Calculated properties

With r2SCAN meta-GGA, we obtain for Ba3CaTe2O9 (P-3m1) an energy above the convex hull of 96 meV atom⁻¹, an energy of cohesion of 4.91 eV/atom, a Fermi-level density of states of 0.01 per eV per atom, an unenhanced Sommerfeld coefficient γ of 0.3 mJ/(mol K²), a density ρ of 6.14 g/cc and a formation energy with SOC of -2.347 eV/atom.
In experiments on FeB4 (Pnnm), the Sommerfeld coefficient is 10.2 mJ/(mol K²) (from the specific heat). Calculations on oP10-FeB4 with r2SCAN meta-GGA yield an energy above the convex hull of 14 meV atom⁻¹, an energy of cohesion of 5.98 eV/atom, a Fermi-level density of states of 0.29 per eV per atom, an unenhanced Sommerfeld coefficient γ of 3.40 mJ/(mol K²) and a density ρ of 4.63 g/cc.